Computed values

RbMgCrCl₆ (P312) | PBEsol | energy of formation -1.6 eV/atom
fluorite-type FeSi₂, shear strain of +4.5% between the [110] and [001] directions | PBEsol+DMFT | largest lasting moment of a d shell in the paramagnet 0.294 μB | largest instantaneous moment of a d shell 1.598 μB | mass enhancement of the quasiparticles 1.332
Rh2SbO6 (P42/mnm) | r2SCAN | resistivity times mean free path along worst axis 164 ×10⁻¹⁶ Ω m² | spin polarisation of current -94 %
BaTe₃ (P-42₁m) | r²SCAN+rVV10 | shear modulus 19.9 GPa | Young's modulus 48.7 GPa | Poisson ratio 0.22 | density 6.16 g/cm³ | hydrostatic bulk modulus 29.2 GPa | universal anisotropy index 0.90
La–Si–O glass (18.2 at.% La, 18.2 at.% Si and 63.6 at.% O), Ptᵢ, site-averaged | HSE06 (remark: this method failed its lab check; a learned potential made the glass) | effective correlation energy U (charge +2) 2.31 eV | effective correlation energy U (charge +1) -0.76 eV | effective correlation energy U (charge 0) 2.54 eV
Ba₇Fe(BO₃)₆ (R-3) | r²SCAN+U | energy of formation -2.9 eV/atom
Ga₅N₂PAs₂ (R3m) | r2SCAN | density 5.297 g/cm³ | mean distance to the nearest neighbour 2.161 Å | lattice constant a 3.663 Å | lattice constant c 45.12 Å | mean distance from the Ga site to its first shell of neighbours 2.262 Å
Cu2HgI3Cl (Cm) | r²SCAN+rVV10 shifted to the HSE06 gap | computed onset above band gap 0.03 eV | onset of direct absorption at 10 per μm 2.26 eV | direct absorption at 589 nm 7.9 per μm | efficiency of an ideal solar cell 0.5 μm thick by direct absorption 31.2 %
Fe₂PtPd (P4/mmm), +1.6% biaxial strain parallel to (001) | HSE06 | density of states within about 0.2 eV of the Fermi level 0.376 states/eV per atom | spin polarisation near the Fermi level -57.22 % | largest spin moment on one atom 3.536 μB | energy relative to the unstrained cell 1.240 meV/atom | mean in-plane stress, positive in tension 1.022 GPa
Ni₃InGa₂(0001) (P6/mmm) | RPBE | adsorption energy of H by RPBE -0.537 eV | adsorption energy of CO by RPBE -1.42 eV | adsorption energy of H less that of CO by RPBE 0.88 eV
LuUF₆ (Fm-3m) | HSE06 | sizes of the largest moments within atomic spheres (U) 2.50 μB
Sc₂TiGaC (P4/mmm) | HISS | computed band gap 0.0 eV
BaCaCoF₆ (P-31c) | HSE06 | computed band gap 5.2 eV
RbCoPaS₃ (Cmcm) | r2SCAN | band centre from the Fermi level (filled shells, Pa 5f) -1.89 eV | electrons per atom (filled shells, S 3p) 4.6 | band centre from the Fermi level (filled shells, S 3p) -4.12 eV
SnZnSe₂ (R3m), external pressure of 1 GPa | PET-OMat-S+D3(BJ) (machine-learned potential) | lowest optical phonon at the zone centre (negative if imaginary) 37.77 cm⁻¹
Cs2TaOBrCl4 (I4mm) | PBEsol | hole mass (harmonic mean over directions) 1.220 m_e | highest zone-centre vibration of the computed cell 908.0 cm⁻¹ | energy of mixing from Cs2TaOCl5 and Cs2TaOBr5 in the I4mm structure -1.836 meV/atom
Ta₄GaC₂ (Cmcm) | r2SCAN | density 14.16 g/cm³ | energy above competing phases 63 meV/atom | cohesive energy 7.69 eV/atom | states at Fermi level 0.37 per eV per atom
Zn₂GaPN₄ (I-4), electron carriers | r²SCAN + spin-orbit coupling | Seebeck coefficient at 900 K (doping 1e+18 per cm³) -483 μV/K | Seebeck coefficient at 900 K (doping 1e+19 per cm³) -288 μV/K | Seebeck coefficient at 900 K (doping 1e+20 per cm³) -118 μV/K
ErBi (Fm-3m) | r²SCAN+rVV10 | bulk modulus 63 GPa
AlN (P4₂/mnm), Nᵢ, Δμ at the growth limit of lowest defect ΔH_f | r²SCAN with HSE06 band edges | formation energy with Fermi level at valence band top (charge +3) 3.86 eV | formation energy with Fermi level at valence band top (charge +2) 3.14 eV | formation energy with Fermi level at valence band top (charge +1) 3.51 eV | formation energy with Fermi level at valence band top (charge 0) 5.18 eV | formation energy with Fermi level at valence band top (charge -1) 7.48 eV | formation energy with Fermi level at valence band top (charge -2) 12.89 eV
Pd3Ag3Au2 (Immm) | r2SCAN | interband ε2 (0.5 eV) 35 | interband ε2 (0.75 eV) 33 | interband ε2 (1 eV) 31 | interband ε2 (1.25 eV) 27 | interband ε2 (1.5 eV) 20 | interband ε2 (2 eV) 14
Na₄SnSe₄ (P-42₁c) | r2SCAN | powder d 9.50 pm/V | largest d with pump and harmonic polarised alike 13.0 pm/V | Miller ratio 0.232 pm/V
CaYGa₂Al₂ (P-3m1) | r2SCAN | resistivity times mean free path along worst axis 43.5 ×10⁻¹⁶ Ω m²
WIr₂(311) (Cmcm) | r2SCAN | surface energy 3.2 J/m2
Sm2CdGe2 (P4/mbm) | r2SCAN | states at the Fermi level per eV per atom of its element (Sm 5d) 0.55 | states at the Fermi level per eV per atom of its element (Cd 4d) 0.012 | states at the Fermi level per eV per atom of its element (Ge 4s) 0.003 | states at the Fermi level per eV per atom of its element (Ge 4p) 0.16
Y₂ScAgN (P4/mmm) | r2SCAN | plasma frequency 2.60 eV | rms Fermi velocity 3.36 ×10⁵ m/s | resistivity times mean free path 28.0 ×10⁻¹⁶ Ω m² | lowest plasma frequency 2.08 eV | highest plasma frequency 3.40 eV | resistivity times mean free path along best axis 18.3 ×10⁻¹⁶ Ω m²
argutite (GeO₂), neutral V_O | HSE06 | change of the net moment by a vacancy 0.00 μB
Eu2NiMnO6 (P21/c) | r²SCAN+U | quadrupole coupling size (Mn) 4.74 MHz | highest NQR line (Mn) 1.31 MHz
KGdCuO₃ (Immm) | r²SCAN+U | computed band gap 1.5 eV
Ti₂Fe₂Zn (Immm) | r2SCAN | mean field temperature 687 K | Curie Weiss temperature 687 K | magnon bandwidth 362 meV
K₂ZnTe₂ (Ibam) | r²SCAN+rVV10 | computed least direct gap 2.51 eV; vs lab value: band gap 3.0 eV (powder, optical)
KNO2 (C2) | PBEsol | lattice constant a 7.069 Å | lattice constant b 4.692 Å | lattice constant c 4.587 Å | density 1.944 g/cm³ | mean distance to the nearest neighbour 1.633 Å | β of the conventional cell 107.2 °; vs lab value: KNO2 (phase not stated): density 1.92 g/cm³ (298 K)